Calculated properties

Within r²SCAN+rVV10, harmonic, at constant volume, InSn2Te3 (space group P-3m1) is found to have a harmonic heat capacity at 298 K by r2SCAN of 147.6 J/(mol K).

Ca2SnO4 (space group Imma) was studied in DFT-r2SCAN, where its isochoric heat capacity (50 K) equals 16.1 J/(mol K), its isochoric heat capacity (100 K) equals 52.5 J/(mol K), its isochoric heat capacity (200 K) equals 110.6 J/(mol K), its isochoric heat capacity (298 K) equals 138.6 J/(mol K), its isochoric heat capacity (600 K) equals 164.5 J/(mol K) and its isochoric heat capacity (1000 K) equals 170.8 J/(mol K).

Within DFT-r2SCAN, orthorhombic Cd2SeO3F2 (space group Pnma) is found to have an isochoric heat capacity (50 K) of 44.8 J/(mol K), an isochoric heat capacity (100 K) of 92.0 J/(mol K), an isochoric heat capacity (200 K) of 141.6 J/(mol K), an isochoric heat capacity (298 K) of 164.8 J/(mol K), an isochoric heat capacity (600 K) of 188.8 J/(mol K) and an isochoric heat capacity (1000 K) of 195.2 J/(mol K).

orthorhombic Ni4Ca3As4 (space group Immm) was studied in DFT-r2SCAN, where its energy above hull equals 1 meV/atom, its cohesive energy equals 4.13 eV/atom, its states at Fermi level equals 0.53 per eV per atom, its unenhanced Sommerfeld coefficient equals 13.8 mJ/(mol K²) and its density equals 5.59 g/cm³.

Within r²SCAN, harmonic, ZrVMo (space group Imma) is found to have a ratio of the lowest phonon gap's upper edge to its lower (1 if there is no gap) by r2SCAN of 1, a zero-point energy by r2SCAN of 33.4 meV per atom and a vibrational entropy at 298 K by r2SCAN of 92.4 J/(mol K).

Within DFT-r2SCAN, rhombohedral PaLa6O12 (space group R-3) is found to have an energy above hull of 27 meV/atom, a cohesive energy of 7.04 eV/atom, a states at Fermi level of 0.53 per eV per atom, an unenhanced Sommerfeld coefficient of 23.9 mJ/(mol K²), a density of 6.53 g/cm³ and a formation energy with spin-orbit coupling of -3.675 eV/atom.

Within DFT-r2SCAN, orthorhombic Rh2PtZnO6 (space group Cmmm) is found to have an energy above hull of 47 meV/atom, a cohesive energy of 4.47 eV/atom, a states at Fermi level of 0.48 per eV per atom, an unenhanced Sommerfeld coefficient of 11.3 mJ/(mol K²), a density of 8.46 g/cm³ and a formation energy with spin-orbit coupling of -0.968 eV/atom.

Within DFT-r2SCAN, Ca5Al2Sb (space group I4/mcm) is found to have an energy above hull of 38 meV/atom, a cohesive energy of 3.03 eV/atom, a states at Fermi level of 0.51 per eV per atom, an unenhanced Sommerfeld coefficient of 9.52 mJ/(mol K²), a density of 2.55 g/cm³ and a formation energy with spin-orbit coupling of -0.514 eV/atom.

Within PBEsol+DMFT, tetragonal Pt5Rh (space group P4/mmm) is found to have an electronic heat capacity coefficient γ of 30.324 mJ/(mol K²).

triclinic GdSr7Ba15KAs16 (space group P1) was studied in a learned potential, harmonic, at constant volume, without any electrons' part, on a structure that the potential relaxed and DFT didn't, where its harmonic heat capacity at 298 K by a learned potential equals 976 J/(mol K).

Within DFT-r2SCAN, Ba6In2Sn (space group Immm) is found to have an energy above hull of 87 meV/atom, a cohesive energy of 2.71 eV/atom, a states at Fermi level of 0.74 per eV per atom, an unenhanced Sommerfeld coefficient of 15.75 mJ/(mol K²), a density of 4.59 g/cm³ and a formation energy with spin-orbit coupling of -0.465 eV/atom.

cubic Al6Mn2YLa (space group Fm-3m) was studied in PBEsol+DMFT, where its electronic heat capacity coefficient γ equals 10.99 mJ/(mol K²).

orthorhombic AlPd2Ba5O11 (space group Pnma) was studied in DFT-r2SCAN, where its energy above hull equals 15 meV/atom, its cohesive energy equals 5.05 eV/atom, its states at Fermi level equals 0.37 per eV per atom, its unenhanced Sommerfeld coefficient equals 16.5 mJ/(mol K²) and its density equals 6.10 g/cm³.

trigonal Al2LaGe2 (space group P-3m1) was studied in DFT-r2SCAN, where its superconducting gap equals 0.025 meV, its London penetration depth equals 53 nm, its coherence length equals 4300 nm, its Sommerfeld coefficient with phonon enhancement equals 5.7 mJ/(K² mol of formula units), its states of both spins at Fermi level equals 0.35 per eV per atom and its plasma energy equals 4.4 eV. Measurements on Al2LaGe2 (P-3m1) find a Sommerfeld coefficient of 5 mJ/(mol K²) (below about 8 K, from the heat capacity).

hexagonal SnMn4C2As (space group P-6m2) (at the lattice parameters of Mn4GeC2As) was studied in PBEsol+DMFT, where its electronic heat capacity coefficient γ equals 61.568 mJ/(mol K²).

Within DFT-PBEsol, CuAl3 (space group Pm-3n) is found to have a lowest optical phonon at the zone centre (negative if imaginary) of 54.70 cm⁻¹, a mean linear thermal expansion coefficient at 300 K of 28.10 10⁻⁶/K, a mean Grüneisen parameter at 300 K of 3.114, a heat capacity at constant pressure at 300 K of 100.32 J/(mol K) and an entropy at 298.15 K of 141.08 J/(mol K).

Within DFT-r2SCAN, monoclinic Ti2UNa3S6 (space group C2/m) is found to have an energy above hull of 18 meV/atom, a cohesive energy of 4.63 eV/atom, a states at Fermi level of 0.33 per eV per atom, an unenhanced Sommerfeld coefficient of 9.2 mJ/(mol K²), a density of 4.10 g/cm³ and a formation energy with spin-orbit coupling of -1.648 eV/atom.

Within DFT-r2SCAN, hexagonal BeLiKF4 (space group P6_3) is found to have a vibrational entropy (50 K) of 19.6 J/(mol K), a vibrational entropy (100 K) of 55.3 J/(mol K), a vibrational entropy (200 K) of 116.9 J/(mol K), a vibrational entropy (298 K) of 165.9 J/(mol K), a vibrational entropy (600 K) of 270.2 J/(mol K) and a vibrational entropy (1000 K) of 354.2 J/(mol K).

Within r²SCAN, harmonic, at constant volume, rhombohedral InZn2SbO6 (space group R3) is found to have a harmonic heat capacity at 298 K by r2SCAN of 194 J/(mol K).

orthorhombic Zr3Sc13 (space group Amm2) was studied in DFT-r2SCAN, where its energy above hull equals 7 meV/atom, its cohesive energy equals 4.34 eV/atom, its states at Fermi level equals 0.84 per eV per atom, its unenhanced Sommerfeld coefficient equals 31.5 mJ/(mol K²) and its density equals 3.62 g/cm³.

Within DFT-r2SCAN, monoclinic Ga4Pd2Y3 (space group C2/m) is found to have an energy above hull of 1 meV/atom, a cohesive energy of 4.43 eV/atom, a states at Fermi level of 0.28 per eV per atom, an unenhanced Sommerfeld coefficient of 6.03 mJ/(mol K²) and a density of 6.98 g/cm³.

Ca5Ga2Sn5 (space group C2/m) was studied in DFT-r2SCAN, where its energy above hull equals 90 meV/atom, its cohesive energy equals 3.28 eV/atom, its states at Fermi level equals 0.43 per eV per atom, its unenhanced Sommerfeld coefficient equals 12.0 mJ/(mol K²), its density equals 4.74 g/cm³ and its formation energy with spin-orbit coupling equals -0.583 eV/atom.

rhombohedral GeTiSe3 (space group R-3) (pressurized to 1.5 GPa) was studied in PBEsol+DMFT, where its electronic heat capacity coefficient γ equals 10.340 mJ/(mol K²).

tetragonal Zn2HfSc (space group P4/mmm) was studied in DFT-r2SCAN, where its energy above hull equals 29 meV/atom, its cohesive energy equals 3.64 eV/atom, its states at Fermi level equals 0.69 per eV per atom, its unenhanced Sommerfeld coefficient equals 6.48 mJ/(mol K²), its density equals 8.16 g/cm³ and its formation energy with spin-orbit coupling equals -0.302 eV/atom.

orthorhombic AlMgLa2Te5 (space group Cmc2_1) was studied in r²SCAN+rVV10, where its energy above hull equals 93 meV/atom, its cohesive energy equals 4.24 eV/atom, its states at Fermi level equals 0.25 per eV per atom, its unenhanced Sommerfeld coefficient equals 5.22 mJ/(mol K²), its density equals 5.87 g/cm³ and its formation energy with spin-orbit coupling equals -1.285 eV/atom.

Within DFT-r2SCAN, tetragonal Al8Pd4Y (space group I4/mmm) is found to have an energy above hull of 38 meV/atom, a cohesive energy of 4.54 eV/atom, a states at Fermi level of 0.25 per eV per atom, an unenhanced Sommerfeld coefficient of 7.5 mJ/(mol K²) and a density of 5.82 g/cm³.

Within DFT-r2SCAN, tetragonal Cu2Zr (space group I4/mmm) is found to have an energy above hull of 68 meV/atom, a cohesive energy of 4.61 eV/atom, a states at Fermi level of 0.37 per eV per atom, an unenhanced Sommerfeld coefficient of 2.61 mJ/(mol K²) and a density of 7.93 g/cm³.

triclinic C21N (space group P-1) was studied in r²SCAN+rVV10, harmonic, at constant volume, where its harmonic heat capacity at 298 K by r2SCAN equals 189 J/(mol K).

marcasite-type iron diselenide (FeSe2) (space group Pnnm) (pressurized to 8 GPa) was studied in DFT-PBEsol, where its lowest optical phonon at the zone centre (negative if imaginary) equals 153.5 cm⁻¹, its mean linear thermal expansion coefficient at 300 K equals 6.469 10⁻⁶/K, its mean Grüneisen parameter at 300 K equals 1.412, its heat capacity at constant pressure at 300 K equals 66.81 J/(mol K) and its entropy at 298.15 K equals 71.55 J/(mol K). When FeSe2 (Pnnm) at ambient pressure is measured, the heat capacity is 72.9 J/(mol K) (298.15 K, quoted from a thermodynamic data assessment). When FeSe2 (ferroselite, Pnnm) at ambient pressure is measured, the standard entropy is 20.76 cal/(mol K) (298 K).

scheelite strontium tungstate (SrWO4) was studied in DFT-PBEsol, where its lowest optical phonon at the zone centre (negative if imaginary) equals 67.12 cm⁻¹, its mean linear thermal expansion coefficient at 300 K equals 11.82 10⁻⁶/K, its mean Grüneisen parameter at 300 K equals 1.143, its heat capacity at constant pressure at 300 K equals 116.64 J/(mol K) and its entropy at 298.15 K equals 141.72 J/(mol K). As measured, it has a linear thermal expansion coefficient of 13.21 10⁻⁶/K (scheelite, along c, 303 K, X-ray powder diffraction), a heat capacity of 125.5 J/(mol K) (298 K) and a standard entropy of 138 J/(mol K) (tetragonal, 298 K).

orthorhombic CuAl3W10Ti2 (space group Fmm2) was studied in PBEsol+DMFT, where its electronic heat capacity coefficient γ equals 32.85 mJ/(mol K²).

D022-ordered Ni3Cr was studied in PBEsol+DMFT, where its electronic heat capacity coefficient γ equals 28.712 mJ/(mol K²).